{"compound": "hexagonal Zr3Hf4", "space_group": "#176", "method": "DFT-r2SCAN", "reflectance at 450 nm [%]": 58, "reflectance at 550 nm [%]": 61, "reflectance at 633 nm [%]": 58, "reflectance at 650 nm [%]": 58}
{"compound": "hexagonal Cu5Ge", "space_group": "#189", "method": "r2SCAN, from the optical spectrum", "Drude plasma energy ħω_p [eV]": 7.26}
{"compound": "AgTe2Se4", "space_group": "P-1", "method": "r2SCAN+rVV10", "remark": "metallic, and in good metals electrons carry most of the heat", "K/G": 2.73, "longitudinal elastic wave velocity (vl) [km s⁻¹]": 3.11, "sound velocity vT (shear mode) [km s⁻¹]": 1.54, "Debye-averaged speed of sound [km s⁻¹]": 1.73, "TD [K]": 172, "κph,min [W/(m K)]": 0.39}
{"compound": "triclinic Be2B6O11", "space_group": "#1", "method": "DFT-r2SCAN", "magnetic moment [μB/atom]": 0.00}
{"compound": "MgCrON", "space_group": "P4/mmm", "method": "DFT-r2SCAN", "maximum local spin magnetic moment μ_spin within a sphere [Bohr magnetons]": 2.29}
{"compound": "ZrTaAg", "space_group": "P4/nmm", "method": "DFT-r2SCAN", "CIE L*": 80, "a* value": -4, "color parameter b*": 1, "metric chroma C*ab": 4}
{"compound": "tetragonal Ga2Au5Ba2", "space_group": "#123", "method": "DFT-r2SCAN", "reflectance at 450 nm [%]": 47, "reflectance at 550 nm [%]": 45, "reflectance at 633 nm [%]": 48, "reflectance at 650 nm [%]": 49}
{"compound": "CaFe4As3", "space_group": "Pnma", "method": "DFT-r2SCAN", "density of states at the Fermi level [per eV per atom]": 0.49}
{"compound": "orthorhombic Pu2K2Br7", "space_group": "#65", "method": "DFT-HSE06", "computed VBM–CBM gap [eV]": 0.00}
{"compound": "Y2HfN3", "space_group": "Immm", "method": "DFT-r2SCAN", "resistivity × MFP, worst axis [×10⁻¹⁶ Ω m²]": 18.3}
{"compound": "(221)-oriented full-Heusler SnTiCo2 surface", "method": "DFT-r2SCAN", "WF [eV]": 3.82}
{"compound": "Al3Sc2Y3O12 garnet", "system": "300 K", "method": "DFT-r2SCAN", "frequency below which phonons contribute 50% of κL in 100 nm grains [cm⁻¹]": 71, "frequency below which phonons contribute 90% of κL in 100 nm grains [cm⁻¹]": 295}
{"compound": "tetragonal FeV", "space_group": "#129", "method": "DFT-PBEsol", "magnetic moment [μB/atom]": 0.71, "measured": "FeV (Pm-3m): net moment 0.41 μB/atom (roughly)"}
{"compound": "KCuSbBr6", "space_group": "C2", "method": "r2SCAN+rVV10 shifted to the HSE06 gap", "refractive index at 589 nm in a direction 39° from the a axis": 1.94, "refractive index at 589 nm for light polarized along b": 2.19, "n (λ = 589 nm, E at 44° to c)": 2.21}
{"compound": "tetragonal AlIn2Pt9", "space_group": "#123", "method": "DFT-r2SCAN", "average Bader volume of Pt [Å^3]": 17.5, "average Bader volume of In [Å^3]": 12.8, "average Bader volume of Al [Å^3]": 5.1}
{"compound": "monoclinic Sc2CaTe4", "space_group": "#10", "method": "r2SCAN+rVV10", "rms atomic displacement of calcium per Cartesian direction at 298 K [Å]": 0.108, "rms atomic displacement of scandium per Cartesian direction at 298 K [Å]": 0.104, "rms atomic displacement of tellurium per Cartesian direction at 298 K [Å]": 0.101}
{"compound": "cubic ZnAl2O4(110) on top of cubic SiGe(110)", "method": "r2SCAN+rVV10 with HSE06 band edges", "band offset VBM(ZnAl2O4) − VBM(SiGe) [eV]": -3.99, "band offset CBM(ZnAl2O4) − CBM(SiGe) [eV]": 1.04}
{"compound": "tetragonal AlCa2AgTe4", "space_group": "#121", "method": "MS-PBEl", "computed VBM–CBM gap [eV]": 1.91}
{"compound": "orthorhombic Zn2SnO4(100) [spinel (110)] on top of half-Heusler TmNiSb(110)", "method": "r2SCAN+rVV10 with HSE06 band edges", "remark": "4f levels left out", "band offset VBM(Zn2SnO4) − VBM(TmNiSb) [eV]": -2.87, "band offset CBM(Zn2SnO4) − CBM(TmNiSb) [eV]": -0.441}
{"compound": "trigonal ScHf3P4", "space_group": "#156", "method": "DFT-PBEsol", "E_form [eV/atom]": -1.41}
{"compound": "monoclinic SnPdAg2Mg2", "space_group": "#8", "method": "DFT-PBEsol", "volume [Å^3/atom]": 17.6}
{"compound": "orthorhombic HfCuTlSe3", "space_group": "#63", "system": "holes", "method": "r2SCAN + SOC", "remark": "The undoped crystal's own electrons and holes change the coefficient by 10 μV/K or more up to 10¹⁸ per cm³ at 600 K and up to 10¹⁹ at 900 K, and the second set's often at heavier doping and lower temperature too. Those values hang on the gap, and on giving electrons and holes the same relaxation time. r2SCAN usually makes a gap too narrow. HSE06 gives these bands a gap of 1.19 eV", "maximum PF/τ at 300 K [×10¹⁰ W/(m K² s)]": 7.8, "maximum PF/τ at 600 K [×10¹⁰ W/(m K² s)]": 15, "maximum PF/τ at 900 K [×10¹⁰ W/(m K² s)]": 21}
{"compound": "monoclinic C14H8Cl2F4Hg2O2", "space_group": "#9", "method": "r2SCAN+rVV10", "occupation n_2p per O atom": 4.4, "occupied O 2p band centre relative to the VBM [eV]": -3.37, "occupation n_3p per Cl atom": 5.6, "occupied Cl 3p band centre relative to the VBM [eV]": -1.98, "occupation n_2p per F atom": 5.2, "occupied F 2p band centre relative to the VBM [eV]": -5.90}
{"compound": "monoclinic Sn8Au2Ag", "space_group": "#12", "system": "119Sn Mössbauer spectrum", "method": "DFT-r2SCAN", "average Mössbauer isomer shift (IS) referenced to CaSnO3 or SnO2 [mm/s]": 2.72}